First-principles data

compound & space group & system & method & result \\
\hline
GaBr2 & Pnna & - & r2SCAN+rVV10 & bulk over shear modulus 1.99; longitudinal sound speed 2.37 km/s; transverse sound speed 1.30 km/s; mean sound speed 1.45 km/s; Debye temperature 138 K; minimum lattice thermal conductivity 0.28 W/(m K) \\
kesterite SnZnCu₂S₄ & - & at 300 K & r2SCAN & frequency below which heat is carried (50%) 37 cm-1; frequency below which heat is carried (90%) 70 cm-1 \\
LaCsP₂S₆ & P2₁/c & - & PBEsol ΔSCF, scaled to measurement & energy of Ce³⁺'s lowest 4f-5d absorption 3.56 eV; energy of Ce³⁺'s 5d-4f emission 2.94 eV \\
Ag₃AsS₄ & I-42m & - & r2SCAN & energy above hull 10 meV/atom; cohesive energy 3.05 eV/atom; density 4.81 g/cm³ \\